Simulation summary

Within DFT-r2SCAN, UCoGa [P-62m] is found to have a net spin moment of 0.53 μ_B/atom. As measured, UCoGa (P-62m) has a saturation moment per atom of 0.1867 μB (1.8 K, spontaneous magnetisation along c). Within DFT-r2SCAN, Al2SnSi2 [I4_1/amd, no. 141] is found to have a net spin moment of 0.00 μ_B/atom. K3Ce3InSe8 [R-3m, no. 166] was studied in r²SCAN+rVV10, where its net spin moment equals 0.13 μ_B/atom. Ca2MoO4 [Pbam, no. 55] was studied in DFT-r2SCAN, where its net spin moment equals 0.29 μ_B/atom. CuSb2F12 [P-1] was studied in r²SCAN+rVV10, where its net spin moment equals 0.00 μ_B/atom. Co3FeNi2 [P3m1, no. 156] was studied in DFT-PBEsol, where its net spin moment equals 1.40 μ_B/atom. Na8Ta9N18 [P-31m] was studied in DFT-r2SCAN, where its net spin moment equals 0.00 μ_B/atom. Zn2MnSnO6 [C2, no. 5] was studied in r²SCAN+U+rVV10 (remark: the magnetic order is undecided), where its net spin moment equals 0.07 μ_B/atom.